Computed values

| crystal | space group | system | theory | remark | result | expt. |
|---|---|---|---|---|---|---|
| tetragonal intermetallic CoPd$_{2}$Zn | P4mm, No. 99 | +1.5% biaxial strain in the (001) plane, other dimensions held | DFT-LDA | - | net magnetic moment 0.43 μB per atom | - |
| MgAs2O6 | P-31m | temperature: 300 | r2SCAN meta-GGA | - | lattice thermal conductivity along c at 300 K by the Boltzmann equation in r2SCAN 9.38 W/(m K) | - |
| cubic Cs$_{2}$AgFeCl$_{6}$ (cesium silver iron chloride) | Fm$\bar{3}$m, No. 225 | - | HSE06 hybrid DFT | - | sizes of the largest moments within atomic spheres (Fe) 4.09 μB | ordered moment = 3.5 μB (for Fe, 1.5 K, neutron powder diffraction) |
| P42/m PdS(110) on P213 RuSi(110) | - | - | r²SCAN+rVV10 | - | work of separation 2.12 J/m²; shortest distance across 2.19 Å; interface dipole 0.52 eV | - |
| rhombohedral ordered Zr$_{0.75}$Ti$_{0.25}$N | R$\bar{3}$m, No. 166 | - | r2SCAN meta-GGA | - | vibrational free energy (50 K) 63 meV/atom; vibrational free energy (100 K) 62 meV/atom; vibrational free energy (200 K) 54 meV/atom; vibrational free energy (298 K) 39 meV/atom; vibrational free energy (600 K) -46 meV/atom; vibrational free energy (1000 K) -214 meV/atom | - |
| Fr2NaAlSb2 | Ibam | - | r²SCAN+rVV10 | - | mean Bader basin volume (Fr) 46.6 Å³; mean Bader basin volume (Na) 10.6 Å³; mean Bader basin volume (Al) 11.6 Å³; mean Bader basin volume (Sb) 54.7 Å³ | - |
| Nb3Se4 on Si(111) | - | - | r2SCAN meta-GGA | - | interface energy 0.77 J/m² | - |
| TiV3C | Pnma | - | r2SCAN meta-GGA | - | electrons per atom (filled shells, Ti 3d) 2.8; band centre from the Fermi level (filled shells, Ti 3d) -1.32 eV; electrons per atom (filled shells, V 3d) 4.0; band centre from the Fermi level (filled shells, V 3d) -1.63 eV; electrons per atom (filled shells, C 2p) 3.5; band centre from the Fermi level (filled shells, C 2p) -4.02 eV | - |
| orthorhombic Mg$_{7}$SiN$_{6}$ | Ibam, No. 72 | - | r2SCAN meta-GGA | - | formation energy -0.97 eV per atom | - |
| cubic RhSb$_{3}$ (rhodium triantimonide) | Im$\bar{3}$, No. 204 | - | SCAN | - | isotropic shear modulus 60.7 GPa; isotropic Young's modulus 152 GPa; isotropic Poisson's ratio 0.254; elastic constant C11 201 GPa; elastic constant C12 53.6 GPa; elastic constant C13 53.6 GPa | - |
| monoclinic lithium magnesium uranium sulfide Li$_{2}$MgUS$_{4}$ | P2/m, No. 10 | - | r2SCAN meta-GGA | - | energy above hull 15 meV/atom; cohesive energy 4.44 eV/atom; density 4.32 g/cm³ | - |
| monoclinic Mo$_{2}$P (dimolybdenum phosphide) | P2$_{1}$/m, No. 11 | - | r2SCAN meta-GGA | - | plasma frequency 3.80 eV; rms Fermi velocity 4.01 ×10⁵ m/s; resistivity times mean free path 14.6 ×10⁻¹⁶ Ω m²; lowest plasma frequency 2.59 eV; highest plasma frequency 4.88 eV; resistivity times mean free path along best axis 9.17 ×10⁻¹⁶ Ω m² | - |
| ZnTe | F-43m | on the r2SCAN+rVV10 structure | DD-RSH-CAM with spin-orbit coupling | - | calculated band gap 2.50 eV | band gap = 2.26 eV |
| monoclinic TiGeSi | C2/c, No. 15 | interstitial Ga atom | r2SCAN meta-GGA | with the framework broken | binding energy of one added Ga atom -2.68 eV | - |
| orthorhombic intermetallic La$_{2}$CuAu$_{3}$ | Fmmm, No. 69 | - | r2SCAN meta-GGA | - | nearest neighbours (Cu–Au) 2.56 Å; nearest neighbours (La–Au) 3.24 Å | - |
| ScInS2 | P63/mmc | -4.5% biaxial strain in the (0001) plane, other dimensions held | DFT (PBEsol) | without LO-TO splitting | highest zone-center phonon frequency 397 cm⁻¹ | - |
| triclinic C$_{26}$H$_{20}$N$_{2}$O$_{4}$S$_{4}$ | P$\bar{1}$, No. 2 | - | r²SCAN+rVV10 shifted to the HSE06 gap | - | refractive index at 589 nm (at 47° from b) 1.73; refractive index at 589 nm (at 24° from a) 2.92; refractive index at 589 nm (at 40° from c) 2.76 | - |
| orthorhombic cobalt gold silicide Co$_{2}$Au$_{5}$Si | Pbam, No. 55 | - | PET-OMat-S (machine-learned potential) | - | formation energy 0.06 eV per atom | - |
| orthorhombic nickel titanium telluride NiTiTe$_{2}$ | Pmna, No. 53 | Ni 2p core-level photoemission, reference: NiAl, in space group 221 | r2SCAN meta-GGA | - | binding energy from the Fermi level 852.53 eV; binding energy shift -0.27 eV; initial state part of the shift -0.24 eV; screening part of the shift -0.03 eV | - |
| triclinic C$_{4}$H$_{10}$CaN$_{2}$O$_{5}$ | P$\bar{1}$, No. 2 | - | r²SCAN+rVV10 | - | mean electron effective mass 4.00 electron masses | - |
| CoNi5Ir | I4mm | - | r2SCAN meta-GGA | - | net magnetic moment 0.88 μB per atom | - |
| monoclinic rubidium potassium holmium fluoride Rb$_{2}$KHoF$_{6}$ | P2$_{1}$/c, No. 14 | - | r2SCAN meta-GGA | without LO-TO splitting | highest zone-center phonon frequency 479 cm⁻¹ | - |
| In4Sn3O12 | P1 | (01-1) surface, ending in O over O and 3 O, from the bulk band edges | HSE06 hybrid DFT | - | surface ionization energy 7.98 eV | - |
| orthorhombic hafnium tin vanadium oxide Hf$_{2}$SnVO$_{8}$ | Cmm2, No. 35 | - | DFT (PBEsol) | - | bulk modulus 219 GPa | - |